First-principles data

## YInN₂ (space group R3̄m, #166)
PET-OMat-S+D3(BJ) (machine-learned potential) results
enthalpy of formation: -0.92 eV per atom

## TcRuAl2 (space group Fm-3m)
PET-OMAD results
isochoric thermal pressure coefficient γV (ML potential, 300 K): 5.71 MPa/K

## InGaN₂ (space group R3m, #160)
HSE06@PBE results
calculated smallest direct gap: 1.195 eV
experiment: In0.5Ga0.5N (alloy, wurtzite, P63mc): band gap 1.75 eV (film, 295 K, optical absorption)

## MgNi3N (space group Pm-3m)
PET-OMat, Reuss's bound at 300 K (on a structure that the potential relaxed and DFT didn't) results
Reuss bulk modulus at room temperature from a machine-learning interatomic potential: 165 GPa

## FeO (space group C2/c)
r2SCAN+U results
enthalpy of formation: -1.43 eV per atom
experiment: FeO (Fm-3m): formation enthalpy -64.6 kcal/mol (298 K)

## Ba₂BiH (space group P4/nmm, #129)
r2SCAN+rVV10 results
magnetization M: 0.00 μB per atom

## Ra₂AgAu (space group Amm2, #38)
r²SCAN results
magnetization M: 0.00 μB per atom

## TiW₂Al (space group P4/mmm, #123)
r²SCAN results
min. optical phonon freq. at Γ (imag. as negative): 131.5 cm^-1
ab-plane electron-phonon resistivity at room temperature: 33.33 uOhm cm
ρph(300 K) along c: 8.935 uOhm cm
electron-phonon coupling strength λ: 0.390
electron MFP at room temperature: 5.981 nm

## Hg(IO3)2 (space group P21/c)
r2SCAN+rVV10 results
magnetization M: 0.00 μB per atom

## tetragonal WSi₂, (001) surface plane, 7.8 Å thick film
GGA-PBE results
average distance from each atom to its closest neighbor: 2.565 Å
film thickness measured between the outermost atomic centers: 6.405 Å
minimum interatomic distance: 2.564 Å

## zabuyelite (Li₂CO₃) (space group C2/c, #15)
HSE results
calculated smallest direct band-gap energy Eg,dir: 7.33 eV
experiment: optical gap 7.5 eV (roughly, between 7.1 and 7.6 eV by the onset's assumed shape, at 295 K, by reflection electron energy loss spectroscopy)

## D022 NbAl₃
GGA-PBEsol results
θD^el: 642.2 K

## LiSiBO₄ (space group I4̄, #82)
r²SCAN results
enthalpy of formation: -2.77 eV per atom

## In₅PAs₂Sb₂ (space group Cm, #8), under biaxial strain of -3.6% in the (010) plane, other dimensions fixed
HSE03 results
calculated smallest direct gap: 0.650 eV

## SrCu₂O₂ (space group I4₁/amd, #141)
r²SCAN results
electron effective mass: 0.46 m0

## zinc-blende BeSe (space group F-43m), +1.5% uniaxial strain along [111]
GGA-PBEsol results
min. optical phonon freq. at Γ (imag. as negative): 493.7 cm^-1
κl,avg (300 K): 102.8 W/mK
lattice thermal conductivity κ⊥ (normal to c) at room temperature: 103.5 W/mK
c-axis phonon thermal conductivity κph at room temperature: 101.2 W/mK
average κL at room temperature (isotopically pure): 246.6 W/mK

## ZrFe₅P₂ (space group R3̄m, #166)
r²SCAN results
density ρ: 7.01 g/cm3
ΔE vs. competing phases: 25 meV/atom
atomization energy per atom: 4.99 eV per atom
density of states at the Fermi energy: 0.44 per eV per atom

## Ca₂O(OH)₂ (space group R3̄m, #166)
HSE results
calculated smallest direct band-gap energy Eg,dir: 5.89 eV

## NaMn₂CrO₆ (space group C2/c, #15)
r2SCAN+U results
density ρ: 3.82 g/cm3
ΔE vs. competing phases: -23 meV/atom

## SmRh2InBi (space group I4mm)
LDA results
density of states within about 0.2 eV of the Fermi energy: 2.588 states/eV per atom
degree of spin polarisation around EF: 81.24 %
maximum spin magnetic moment on a single atom: 5.661 Bohr magnetons

## L12 ScPt₃, [001] axis strained uniaxially by +4.5%
GGA-PBEsol results
density of states within about 0.2 eV of the Fermi energy: 0.685 states/eV per atom
average Fermi velocity: 3.803 10⁵ m/s
Drude plasma energy ħω_p averaged over directions: 4.723 eV
ωp (basal plane): 4.757 eV
free-carrier plasma energy in the c direction: 4.653 eV
bulk resistivity × MFP, directional mean: 10.34 10⁻¹⁶ Ω m²

## NaCdAs (space group Pca21)
r²SCAN results
volume: 25.7 Å³ per atom
experiment: NaCdAs (Pnma): volume 22.71 Å³/atom (diffraction)

## CrSeCl (space group I4₁md, #109)
GGA-PBE results
magnetization M: 1.00 μB per atom

## B3 ZnO
r²SCAN results
electron effective mass: 0.18 m0
experiment: ZnO (P63mc): electron mass 0.24 m_e (298 K)

## EuTeS₃ (space group R3c, #161)
r2SCAN+rVV10 results
remark: the magnetic order is undecided
magnetization M: 1.40 μB per atom

## BaZnAl₃ (space group I4mm, #107)
r²SCAN results
enthalpy of formation: -0.29 eV per atom

## Zr2V3Si3B (space group Cmcm)
r²SCAN results
magnetization M: 0.00 μB per atom

## InTh₂Te₆ (space group Immm, #71)
r2SCAN+rVV10 results
density ρ: 7.03 g/cm3
ΔE vs. competing phases: 51 meV/atom
atomization energy per atom: 4.43 eV per atom
density of states at the Fermi energy: 0.09 per eV per atom

## NaLi₃I₄ (space group Pm3̄m, #221)
rSCAN results
K0: 19 GPa

## rock-salt HfC (space group Fm-3m)
PBEsol+SOC results
density of states within about 0.2 eV of the Fermi energy: 0.137 states/eV per atom

## RbPb (space group I41/acd)
r2SCAN+rVV10 results
enthalpy of formation: -0.35 eV per atom

## Ta2WCN2 (space group P-6m2)
PET-MAD-S 1.6 (machine-learned potential) results
volume: 10.8 Å³ per atom